Computed values

[r²SCAN with the coupling to phonons] MoZn2 (P63/mmc, #194): r2SCAN Sommerfeld coefficient = 4.92 mJ/(mol K²)
[r²SCAN with HSE06 band edges] phenacite-type germanium nitride, C-for-N substitution (CN), 6h site at (0.33, 0.3, 0.25), in equilibrium with the host's decomposition products: formation energy at the VBM for charge state 0 = 2.48 eV, formation energy at the VBM for charge state -1 = 4.37 eV
[r²SCAN] Au4Ba8Rh (R-3m, #166): bulk elastic modulus = 18 GPa
[r²SCAN with HSE06 band edges] cesium hexafluoroantimonate (R-3, #148), Ge-for-Sb substitution (GeSb) (remark: further charges may be stable): ZPL energy for electron capture by the 0 charge state = 3.54 eV, reorganization energy for electron capture by the q = 0 defect = 2.51 eV, mean phonon energy E_ph for capture of an electron by the 0 charge state = 55 meV, lower limit on the Huang–Rhys factor for electron capture by a center of charge 0 = 45.5, classical ΔE_b for nonradiative electron capture at charge 0 = 0.11 eV, luminescence band maximum for radiative capture of an electron by the defect with charge 0 = 1.03 eV
[r²SCAN] InMg2N4V (Pmn21, #31): number of 2p electrons per nitrogen atom in filled states = 4.4, occupied N 2p band center relative to the valence band maximum = -1.91 eV
[r²SCAN] NNa4O4Re (I4, #79): energy above the ground-state hull = 0.0 meV/atom, cohesive energy E_c = 4.44 eV atom⁻¹, theoretical density = 4.72 g cm⁻³, SOC-corrected formation energy = -1.630 eV atom⁻¹
[r²SCAN with HSE06 band edges] ordered ZnSe0.25S0.75 (R3m, #160), N-for-S substitution (NS), 3a site, fractional coordinates 0, 0, 0.56, growth limit where the defect forms most readily: formation energy at the VBM for charge state +1 = 3.27 eV, formation energy at the VBM for charge state 0 = 2.64 eV, formation energy at the VBM for charge state -1 = 2.77 eV
[r²SCAN] LaMg5Ni2 (Immm, #71): Ni quadrupolar coupling constant C_Q (absolute value) = 6.24 MHz, Ni NQR frequency ν_NQR (highest line) = 3.28 MHz
[r²SCAN+rVV10] BiSe3Y4 (Cmmm, #65) (remark: metallic, and in good metals electrons carry most of the heat): ratio of bulk modulus to shear modulus = 1.87, longitudinal sound velocity = 4.53 km s⁻¹, shear wave velocity = 2.53 km s⁻¹, average sound speed v_avg = 2.82 km s⁻¹, Debye temperature θ_D = 285 K, κ_ph,min = 0.62 W m-1 K-1
[optPBE-vdW] ordered Ba0.5Sr0.5AuAs (P-6m2, #187), 2:2 superlattice: R at 589 nm = 50.44 %, optical constant n at 589 nm = 4.209, optical extinction coefficient at a wavelength of 589 nm = 2.615, optical constant n at 193 nm = 1.577, optical extinction coefficient at a wavelength of 193 nm = 1.717
[LDA] ordered KLiSe0.5Te0.5 (P4mm, #99), under uniaxial strain of -1.2% in the [110] direction: lowest optical phonon frequency at Γ (imaginary shown as negative) = 81.18 cm^-1, one-third of the trace of the high-frequency dielectric tensor = 4.476, n_avg (long-wavelength limit, mean over directions) = 2.116
[r²SCAN] Fe2Pd3Ag (P4/mmm): average volume per atom = 14.5 Å³/atom
[r²SCAN+rVV10] rhombohedral bismuth (R-3m, #166): absorption cross section per particle volume (C_abs/V) for a small sphere immersed in water, 400 to 700 nm = 6.8 μm²/μm³, absorption cross section per particle volume (C_abs/V) for a small sphere immersed in water, 700 to 1350 nm = 2.0 μm²/μm³
[r²SCAN] B2CuO6Sr2 (C2/m, #12): energy offset ΔE to the next same-spin valence band = 0.29 eV
[r²SCAN+rVV10 with HSE06 band edges] ordered CdTe0.25Se0.75 (P-43m, #215), Li-for-Cd substitution (LiCd), under the most favorable growth conditions for the defect (remark: further charges may be stable): defect formation energy E^f for a mid-gap Fermi level = 0.54 eV
[r²SCAN] Ti5Si3 (P63/mcm): average volume per atom = 15.3 Å³/atom [experiment: volume = 15.57 Å³/atom (diffraction)]